First-principles data

According to r²SCAN, KHf4CN4 (R-3m) has a N 2p orbital occupancy per atom of 4.2 and a centre of gravity of the occupied N 2p states with respect to the Fermi energy of -4.24 eV.

At the r²SCAN level, BaRh2In9 (P6/mmm) shows a density of states within about 0.4 eV of the Fermi energy of 0.256 states/eV per atom.

According to PET-OMat-S (machine-learned potential), CsTaI6 (C2/m) has a lowest ω_opt(Γ) (< 0 if imaginary) of 17.28 cm⁻¹.

At the HSE level, RaPuO4(OH)·H2O (P-1) shows a theoretical bandgap of 3.6 eV.

At the SevenNet-0 (machine-learned potential) level, CuAg3O4 (Fmmm) shows a mean atomic volume of 14 Å³/atom.

According to r²SCAN, Ir2Cu3 (R-3m) has a real part ε_1 of the complex permittivity for 633 nm light of -19 and an imaginary part of the dielectric constant at a wavelength of 633 nm of 26.

According to r²SCAN, LaNb2Ir2 (I4/mmm) has an average Bader volume of La of 22.1 Å^3, an average Bader volume of Nb of 15.3 Å^3 and an average Bader volume of Ir of 26.8 Å^3.

At the r2SCAN+rVV10 level, C23H28N2O5 (C2) shows an elastic stiffness C11 of 19.6 GPa, an elastic stiffness C12 of 2.7 GPa, an elastic stiffness C13 of 10.6 GPa, an elastic stiffness C22 of 18.5 GPa, an elastic stiffness C23 of 8.3 GPa and an elastic stiffness C33 of 17.3 GPa.

According to HSE, Cu(Ta) in non-crystalline Ta2O5 (remark: this method missed its lab check; a learned potential made the glass) has a trap level σ over sites (vertical transition -1 → -2, energies from E_v) of 0.24 eV, a trap level σ over sites (vertical transition -2 → -3, energies from E_v) of 0.34 eV, a trap level σ over sites (vertical transition -3 → -2, energies from E_v) of 0.23 eV and a trap level σ over sites (vertical transition -4 → -3, energies from E_v) of 0.61 eV.

At the r²SCAN level, Ba8CuGa2 (C2/m) shows a logarithmic derivative of the magnetic moment with respect to volume of 1.39 and a hydrostatic bulk modulus of 13.1 GPa.

According to r²SCAN, AgNbSe2 (P63/mmc) has a CIELAB lightness L* of 62, an a* of 6, a colour coordinate b* of -7 and a CIELAB chroma C* of 9.

According to MACE-MPA-0 (machine-learned potential), CoTlSi (P2_1/m) has a lowest ω_opt(Γ) (< 0 if imaginary) of 26.46 cm⁻¹.

According to PBEsol + spin-orbit coupling, NiAs-type PtSb (P63/mmc) has an Eliashberg coupling constant λ of 0.62, a Σλ_ν/λ for the three lowest phonon branches (ν = 1–3) of 55 %, a superconducting critical temperature T_c of 1.5 K, a T_c^aniso of 1.8 K, a McMillan T_c of 1.7 K and a T_c^AD of 1.8 K. In the lab, PtSb (P63/mmc) shows a superconducting temperature of 2.1 K (B8_1).

At the r²SCAN level, GaAl4N5 (R3m) (at 8 GPa) (remark: doubtful: the differences between the cells may be largely numerical noise or rounding) shows a lowest ω_opt(Γ) (< 0 if imaginary) of 123.4 cm⁻¹.

At the r2SCAN+rVV10 level, C12OBr10 (P-1) shows an enthalpy of formation of 0.2 eV/atom.

At the r²SCAN level, a random alloy of Sc2S0.75Se2.25 (Fddd) shows a mean atomic volume of 24 Å³/atom.

According to r²SCAN, Nb4SiSb2 (I4/mcm) has an average Bader volume of Nb of 15.9 Å^3, an average Bader volume of Si of 15.2 Å^3 and an average Bader volume of Sb of 27.8 Å^3.

At the r2SCAN+rVV10 level, GeO2(100) (P4_2/mnm) with a BaAgSb(11-20) (P6_3/mmc) overlayer shows an ideal work of separation of 0.745 J/m^2, a minimum atom–atom distance between film and substrate of 2.29 Å and an interfacial dipole shift of -2.48 eV.

According to r2SCAN+rVV10, K2PdWS4 (Fddd) has an occupied S 3p band centre relative to the VBM of -3.55 eV.

At the GGA-PBEsol level, Rh3Cd2Sb (P-3m1) (remark: doubtful: the cell is unstable against strain in DFT) shows a C11 of 251.2 GPa, a C12 of 154.5 GPa, a C13 of 112.1 GPa, a C33 of 285.0 GPa and a C44 of 15.91 GPa.

According to r²SCAN, V2SnC MAX phase has a B_0 of 138 GPa.

At the r²SCAN level, Ba3Si6O12N2 (P-3) (at 300 K) shows a cubic anharmonic force as a percentage of the harmonic force at classical thermal displacements of 14, a percentage contribution of four-phonon processes to the scattering of heat-carrying phonons of 6 and a coherence contribution to lattice thermal conductivity in percent of 12.

At the r²SCAN level, Ag6GaAl (R-3) shows a CIELAB lightness L* of 89, an a* of 0.00, a colour coordinate b* of 4 and a CIELAB chroma C* of 4.

At the r2SCAN+rVV10 shifted to the HSE06 gap level, PtS2 (P6_3mc) shows a theoretical E_onset − E_g of 0.35 eV, a threshold energy for direct absorption of 10 per micrometer of 2.29 eV, a direct contribution to the absorption coefficient at 589 nm of 5.5 per μm and a η_max of an ideal 0.5 μm thick solar cell (direct transitions only) of 19.0 %.

At the r²SCAN level, YMgGe (Pnma) shows an enthalpy of formation of -0.7 eV/atom.

At the HSE level, BaSnO3 (P6_3/mmc) shows a theoretical bandgap of 3.7 eV. In experiments on BaSnO3 (cubic perovskite, Pm-3m), the band gap is 2.99 eV (single crystal, 300 K, optical absorption).

At the r²SCAN level, Sc3Zn2Al (P4/mmm) shows a total magnetic moment per atom of 0.0 Bohr magnetons per atom.

According to r2SCAN+U+rVV10, Tl2Ni(H2P2O7)2·2H2O (P-1) has a N_V (300 K) of 1.1e+20 per cm³, an E(VB) − E(VB−1) in the spin channel of the valence-band maximum of 0.13 eV and a magnitude of the VBM offset between spin channels of 0.05 eV.

At the r²SCAN level, MnScInS4 (Imma) (at 600 K) shows a lattice thermal conductivity along the a axis of 2.5 W/(m·K), a phonon thermal conductivity along b of 2.9 W/(m·K) and a κ_lat (c axis) of 2.5 W/(m·K).

According to r²SCAN, Ba2Au4Zn3Ga (P-4m2) (+3% biaxial strain in the (001) plane) has a density of states within about 0.2 eV of the Fermi energy of 0.361 states/eV per atom and a half-trace of the in-plane stress tensor (compression negative) of 1.985 GPa.

According to PET-OMATPES (a learned potential that was trained on r2SCAN), at its own relaxed structure and not DFT's, MnNi (P4/mmm) (remark: in space group Pm-3m) has an enthalpy of formation of -0.4 eV/atom.

According to r²SCAN, Fe3Rh12Ir (P4/mmm) has a total magnetic moment per atom of 0.3 Bohr magnetons per atom.